[GGA-PBEsol] Pd4InGaAl4 (C2/m), -3% uniaxial strain along [001]: atomic volume = 16.4 Å³/atom
[optB86b-vdW] LaPtNAs (P4/nmm): atomic volume = 18.1 Å³/atom
[r²SCAN] LaZn2GeC (Cmcm): atomic volume = 17.5 Å³/atom
[r²SCAN] Al2TaC3 (P-3m1): atomic volume = 10.3 Å³/atom
[r²SCAN] zinc cyanamide (R-3m): atomic volume = 10.6 Å³/atom [measured: ZnCN2 (I-42d): volume 13.16 Å³/atom (293 K, diffraction)]
[r2SCAN+rVV10] Sr3Ir (Cmcm): atomic volume = 35.8 Å³/atom
[r2SCAN+D3(BJ)] Zr2GePTe2 (P-4m2) (remark: doubtful: two programs disagree under rev-vdW-DF2): atomic volume = 22.9 Å³/atom
[GGA-PBEsol] RhAs2 (P21/c): atomic volume = 17.2 Å³/atom